Q: What does HISS give for Pb2CaBiBr2Cl (P4/mmm)?
A: The C33 is 69.19 GPa, the C44 is 9.75 GPa, the Poisson's ratio (Hill) is 0.317, the polycrystalline longitudinal sound velocity is 2.963 km s⁻¹, the polycrystalline transverse sound velocity is 1.532 km s⁻¹ and the Θ_D (elastic) is 156.2 K.

Task: estimate the r2SCAN result for tetragonal PtRbCsCl4Br2 (I-4m2).
Answer: C33 18.53 GPa, C44 9.06 GPa, Poisson's ratio (Hill) 0.259, polycrystalline longitudinal sound velocity 2.320 km s⁻¹, polycrystalline transverse sound velocity 1.324 km s⁻¹ and Θ_D (elastic) 139.7 K

Task: estimate the PBEsol result for ZrMo2N (P4/nmm).
Answer: C33 482.0 GPa, C44 91.67 GPa, Poisson's ratio (Hill) 0.291, polycrystalline longitudinal sound velocity 6.922 km s⁻¹, polycrystalline transverse sound velocity 3.755 km s⁻¹ and Θ_D (elastic) 521.4 K

Task: estimate the optB88-vdW result for andradite (Fe2Ca3Si3O12).
Answer: C33 260 GPa, C44 75.0 GPa and C66 75.0 GPa
In the lab, it shows a C44 of 85 GPa (andradite, garnet, single crystal, 298 K, 96 mol% andradite).

Task: estimate the vdW-DF2 result for zircon erbium orthovanadate.
Answer: C33 280 GPa, C44 45.1 GPa and C66 20.8 GPa
Measurements on ErVO4 (I41/amd) find a C33 of 313 GPa (Brillouin scattering), a C44 of 50.1 GPa (Brillouin scattering) and a C66 of 17.7 GPa (Brillouin scattering).

Task: estimate the BEEF-vdW result for tetragonal AlTi2HfB (P4/mmm).
Answer: C33 327.8 GPa, C44 73.22 GPa, Poisson's ratio (Hill) 0.202, polycrystalline longitudinal sound velocity 6.450 km s⁻¹, polycrystalline transverse sound velocity 3.941 km s⁻¹ and Θ_D (elastic) 507.4 K

Task: estimate the r2SCAN+rVV10 result for trigonal Zr3S2Te4 (P3m1).
Answer: C33 35.01 GPa, C44 11.33 GPa and Poisson's ratio (Hill) 0.223

Task: estimate the PBEsol result for rhombohedral ordered ScZn0.75Mg0.25 (R-3m).
Answer: C33 163.6 GPa, C44 33.94 GPa, Poisson's ratio (Hill) 0.263, polycrystalline longitudinal sound velocity 5.416 km s⁻¹, polycrystalline transverse sound velocity 3.073 km s⁻¹ and Θ_D (elastic) 381.6 K

Q: What does HSE06 give for tetragonal AgY2O2 (I4/mmm)?
A: The C33 is 121.5 GPa, the C44 is 20.31 GPa, the Poisson's ratio (Hill) is 0.294, the polycrystalline longitudinal sound velocity is 4.750 km s⁻¹, the polycrystalline transverse sound velocity is 2.567 km s⁻¹ and the Θ_D (elastic) is 323.5 K.

Q: What does PBEsol give for tetragonal AlLiSiSe4 (I-4)?
A: The C33 is 44.64 GPa, the C44 is 29.09 GPa, the Poisson's ratio (Hill) is 0.260, the polycrystalline longitudinal sound velocity is 3.701 km s⁻¹, the polycrystalline transverse sound velocity is 2.107 km s⁻¹ and the Θ_D (elastic) is 243.6 K.

Task: estimate the vdW-DF3-opt2 result for AlTi2N MAX phase.
Answer: C33 293 GPa, C44 130 GPa and C66 124 GPa

Task: estimate the PBEsol result for tetragonal GaLi2NaI4 (I4/mmm).
Answer: C33 44.45 GPa, C44 8.00 GPa, highest phonon frequency at q = 0 for the cell used in the calculation 158.7 cm⁻¹, Poisson's ratio (Hill) 0.262, polycrystalline longitudinal sound velocity 2.869 km s⁻¹ and polycrystalline transverse sound velocity 1.630 km s⁻¹

Q: What does HSE06 give for cubic SrF2 (Fm-3m)?
A: The C33 is 124 GPa, the C44 is 31.0 GPa and the C66 is 31.0 GPa.
Experiment gives SrF2 (Fm-3m) a C44 of 31.9 GPa (298 K, ultrasonic pulse superposition).

Task: estimate the LDA result for tetragonal Co3ZrSc2 (P4/mmm) (remark: doubtful).
Answer: C33 202.9 GPa, C44 50.43 GPa, Poisson's ratio (Hill) 0.354, polycrystalline longitudinal sound velocity 5.599 km s⁻¹, polycrystalline transverse sound velocity 2.661 km s⁻¹ and Θ_D (elastic) 366.4 K

Task: estimate the r2SCAN result for rhombohedral ZnPd2RuSc4 (R-3m).
Answer: C33 179.7 GPa, C44 49.59 GPa, Poisson's ratio (Hill) 0.317, polycrystalline longitudinal sound velocity 5.205 km s⁻¹, polycrystalline transverse sound velocity 2.696 km s⁻¹ and Θ_D (elastic) 345.4 K

Task: estimate the optB88-vdW result for rock-salt MgS (Fm-3m).
Answer: C33 146 GPa, C44 56.6 GPa and C66 56.6 GPa

Q: What does PBEsol give for Cs2SrCdBi2 (P-4m2)?
A: The C33 is 24.32 GPa, the C44 is 5.44 GPa, the Poisson's ratio (Hill) is 0.285, the polycrystalline longitudinal sound velocity is 2.197 km s⁻¹, the polycrystalline transverse sound velocity is 1.204 km s⁻¹ and the Θ_D (elastic) is 115.2 K.

Q: What does r2SCAN give for W6AgSe8 (R-3)?
A: The C33 is 167.7 GPa, the C44 is 25.43 GPa, the Poisson's ratio (Hill) is 0.331, the polycrystalline longitudinal sound velocity is 2.880 km s⁻¹, the polycrystalline transverse sound velocity is 1.448 km s⁻¹ and the Θ_D (elastic) is 174.9 K.

Task: estimate the r2SCAN result for tetragonal Cr4UC4 (I4/m).
Answer: C33 359.2 GPa, C44 138.4 GPa, Poisson's ratio (Hill) 0.281, polycrystalline longitudinal sound velocity 6.774 km s⁻¹, polycrystalline transverse sound velocity 3.737 km s⁻¹ and Θ_D (elastic) 567.0 K

Task: estimate the revPBE+D3 result for yttrium iron garnet (YIG).
Answer: C33 237 GPa, C44 65.9 GPa and C66 65.9 GPa
Experiment gives Y3Fe5O12 (Ia-3d) a C44 of 76.4 GPa (garnet, single crystal, 298 K, adiabatic).

Task: estimate the rev-vdW-DF2 result for pyrite-type platinum diantimonide.
Answer: C33 217 GPa, C44 45.2 GPa and C66 45.2 GPa
Experiment gives PtSb2 (Pa-3) a C44 of 59 GPa (pyrite, single crystal, 298 K, ultrasonic pulse-echo).

Q: What does rVV10 give for trigonal TiZr2S2Se4 (P-3m1)?
A: The C33 is 45.07 GPa, the C44 is 11.52 GPa and the Poisson's ratio (Hill) is 0.246.

Task: estimate the PBEsol result for Sc3Au4 (I4/mmm).
Answer: C33 172.3 GPa, C44 52.56 GPa, Poisson's ratio (Hill) 0.321, polycrystalline longitudinal sound velocity 3.822 km s⁻¹, polycrystalline transverse sound velocity 1.963 km s⁻¹ and Θ_D (elastic) 246.0 K

Q: What does PBEsol give for CaCo2GeP (I4mm)?
A: The C33 is 159.0 GPa, the C44 is 91.61 GPa, the direction-averaged Drude plasma frequency is 3.589 eV, the ħω_p,ab is 3.320 eV, the c-axis Drude plasma frequency is 4.075 eV and the bulk resistivity × MFP, directional mean is 13.81 10⁻¹⁶ Ω m².